DFT results

* hexagonal close-packed Ag: GGA-PBEsol average volume per atom 16.7 Å³ per atom; vs observed: volume = 17.81 Å³/atom (diffraction)
* tetragonal Na2O5Si2 (space group #123), +1% biaxial strain in the (100) plane, other dimensions held: HSEsol calculated minimum vertical band gap 4.207 eV